Simulation summary

r²SCAN+rVV10 predicts that C₂₁H₃₀AgF₆Sb (space group R3) has an electrons per atom (filled shells, Ag 4d) of 9.7, a band centre from the valence band top (filled shells, Ag 4d) of -2.55 eV, an electrons per atom (filled shells, C 2p) of 2.9, a band centre from the valence band top (filled shells, C 2p) of -3.77 eV, an electrons per atom (filled shells, Sb 5s) of 0.6 and a band centre from the valence band top (filled shells, Sb 5s) of -9.43 eV.
SevenNet-l3i5 (machine-learned potential) gives Mg2HgZn3Te6 (space group P3m1) a lowest optical phonon at the zone centre (negative if imaginary) of 19.19 cm⁻¹.
r²SCAN+U predicts that Cu₂FeOCl₂ (space group Cmc2₁) has an electron density of states mass of 0.54 m_e, an effective density of conduction states at 300 K of 9.8e+18 per cm³, a distance to the next conduction band of its spin of 1.40 eV, a hole mass of 4.6 m_e, a hole density of states mass of 6.8 m_e and an effective density of valence states at 300 K of 4.4e+20 per cm³.
DFT-r2SCAN predicts that RuB (space group P6̄m2) has a bulk modulus of 325 GPa. When it is measured, the bulk modulus is 261 GPa (powder).
r²SCAN+U gives a Li₂NiF₄(101) slab (space group Imma) a surface ionization energy of 6.21 eV.
DFT-r2SCAN gives Sr₄Mg₄GaSn₃ (space group Pm) a density of states within about 0.4 eV of the Fermi level of 0.307 states/eV per atom and an energy of mixing from SrMgSn and SrMgGa in the Pnma structure of 4.996 meV/atom.
DFT-r2SCAN predicts that Cu3Cr8GeS16 (space group R3m) has a mean Bader basin volume (Cu) of 13.7 Å³, a mean Bader basin volume (Cr) of 9.6 Å³, a mean Bader basin volume (Ge) of 14.0 Å³ and a mean Bader basin volume (S) of 22.2 Å³.
r²SCAN+rVV10 with HSE06 band edges gives a CuInSe₂(110) (I4̄2d)/CuGaSe₂(110) (I4̄2d) stack (remark: this method missed its lab check) a conduction offset (film less substrate) of -0.56 eV.
DFT-r2SCAN predicts that ZnO (-1.2% (101̄0) biaxial strain) has a volume of 11.8 Å³/atom. Measurements on unstrained ZnO (P63mc) find a volume of 11.90 Å³/atom (298 K, diffraction).
DFT-r2SCAN gives a-In₂O₃–SiO₂–GeO₂ (34.2 mol% In₂O₃, 36.2 mol% SiO₂, 29.5 mol% GeO₂) (remark: a learned potential made the glass) a static dielectric constant of 10.7.
r²SCAN shifted to the HSE06 gap predicts that Rb₂CrF₈ (space group C2/m) has an onset of direct absorption at 10 per μm of 4.44 eV and a direct absorption at 589 nm of 0.00 per μm.
r²SCAN with spin–orbit coupling gives Rb₂GeSe₃ (space group C2/m) a undoped Seebeck coefficient (900 K) of -673 μV/K.
DFT-r2SCAN gives half-Heusler TiNiPb (space group F4̄3m) a mean electron effective mass of 0.79 m_e.
DFT-r2SCAN predicts that Pd2Ag8Au (space group C2/m) has a volume of 16.8 Å³/atom.
r²SCAN+U+rVV10 predicts that AgMnSbO₄F₂ (space group P2₁/c) has a net magnetic moment of 0.33 μB/atom.
DFT-r2SCAN predicts that AcOCl (space group P4/nmm) has an energy above hull of 0.0 meV/atom, a cohesive energy of 6.07 eV/atom, a density of 7.14 g/cm³ and a formation energy with spin-orbit coupling of -3.513 eV/atom. Measurements on it find a density of 7.23 g/cm³ (tetragonal).